DFT results

[r2SCAN+U] La2CuPtO6 (P21/c): mean Bader basin volume (La) = 17.4 Å³, mean Bader basin volume (Cu) = 8.7 Å³, mean Bader basin volume (Pt) = 12.2 Å³, mean Bader basin volume (O) = 11.8 Å³
[HSE06 + SOC] Cu2CrS4 (I-42m), free holes: Seebeck coefficient at 300 K (doping 1e+18 per cm³) = 589 μV/K, Seebeck coefficient at 300 K (doping 1e+19 per cm³) = 391 μV/K, Seebeck coefficient at 300 K (doping 1e+20 per cm³) = 195 μV/K, Seebeck coefficient at 300 K (doping 1e+21 per cm³) = 55 μV/K
[r2SCAN+rVV10] smithsonite (ZnCO3) (R-3c): volume = 9.2 Å³/atom; vs experiment: volume 9.39 Å³/atom (diffraction)
[HSE06 + SOC] BaZnGe (P63/mmc): undoped conductivity over relaxation time (a, 300 K) = 66 ×10¹⁸ per Ω m s, undoped conductivity over relaxation time (a, 600 K) = 69 ×10¹⁸ per Ω m s, undoped conductivity over relaxation time (a, 900 K) = 73 ×10¹⁸ per Ω m s, undoped conductivity over relaxation time (c, 300 K) = 21 ×10¹⁸ per Ω m s, undoped conductivity over relaxation time (c, 600 K) = 22 ×10¹⁸ per Ω m s, undoped conductivity over relaxation time (c, 900 K) = 22 ×10¹⁸ per Ω m s
[r2SCAN+rVV10] Sn(100) on WSi2(001) (molybdenum disilicide structure): work of separation = 1.73 J/m², work of adhesion (at most twice the metal's surface energy) = 1.19 J/m², contact angle = 0 degrees, spacing = 2.51 Å
[DFT (r2SCAN)] RuAsTe (P21/c): energy of formation = -0.34 eV/atom
[rVV10] SiSSe (Ima2), (010) in-plane biaxial strain of +2%, no out-of-plane cell relaxation (remark: doubtful: it relaxed to a cell whose proportions differ from the given one's by over 8%): lowest optical phonon at the zone centre (negative if imaginary) = 59.23 cm⁻¹
[r2SCAN+rVV10 with HSE06 band edges] In(101) on top of TiO2-terminated SrTiO3(001) (cubic perovskite type): electron barrier = 0.13 eV
[DFT (r2SCAN)] PrRuSi2 (P21/m): interband ε2 (3 eV) = 14, interband ε2 (5 eV) = 9.6
[HSE06 + SOC] HgCd2S3 (Cmc21): undoped conductivity over relaxation time (a, 900 K) = 0.00029 ×10¹⁸ per Ω m s, undoped conductivity over relaxation time (b, 900 K) = 0.00029 ×10¹⁸ per Ω m s, undoped conductivity over relaxation time (c, 900 K) = 0.00031 ×10¹⁸ per Ω m s
[MS0] wurtzite magnesium telluride, -4.5% [11-20] uniaxial strain: calculated band gap = 3.11 eV; vs experiment: unstrained MgTe (β, wurtzite, P63mc): band gap 3.49 eV (direct)
[Eliashberg theory (on r2SCAN's linear response, with PBEsol's spin-orbit correction)] YTaC2 (R-3m): Sommerfeld coefficient γ in r2SCAN, with any correction for spin-orbit coupling = 1.69 mJ/(mol K²), superconducting temperature by anisotropic Eliashberg theory in r2SCAN, with any correction for spin-orbit coupling = 0.2 K, electron-phonon coupling λ = 0.36, superconducting temperature by isotropic Eliashberg theory in r2SCAN, with any correction for spin-orbit coupling = 0.1 K, London penetration depth without defects in r2SCAN, with any correction for spin-orbit coupling = 73 nm, coherence length without defects in r2SCAN, with any correction for spin-orbit coupling = 4910 nm